{"formula": "Cd4MgS5", "sg": "#82", "xc": "r2SCAN+rVV10", "mean atomic volume [A^3/atom]": 24}
{"formula": "Gd2W3O12", "sg": "P213", "xc": "r2SCAN", "mean atomic volume [A^3/atom]": 23}
{"formula": "Zr3Hf8", "sg": "#166", "xc": "r2SCAN", "mean atomic volume [A^3/atom]": 23}
{"formula": "Cu3K2CsAs2", "sg": "#166", "xc": "B3LYP", "mean atomic volume [A^3/atom]": 28}
{"formula": "Ta2NiO6", "sg": "#65", "xc": "r2SCAN", "remark": "not the ground state", "mean atomic volume [A^3/atom]": 11, "experiment": "Ta2NiO6 (P42/mnm): volume = 11.33 Å³/atom (diffraction)"}
{"formula": "TaLi3Te4", "sg": "#121", "xc": "r2SCAN", "mean atomic volume [A^3/atom]": 32}
{"formula": "In2Sc2Te3Se", "sg": "#160", "xc": "r2SCAN", "mean atomic volume [A^3/atom]": 30}
{"formula": "A15 AuV3", "case": "-0.5% uniaxial deformation along [001]", "xc": "PBEsol", "mean atomic volume [A^3/atom]": 14, "experiment": "unstrained AuV3 (Pm-3m): volume = 15.57 Å³/atom (diffraction)"}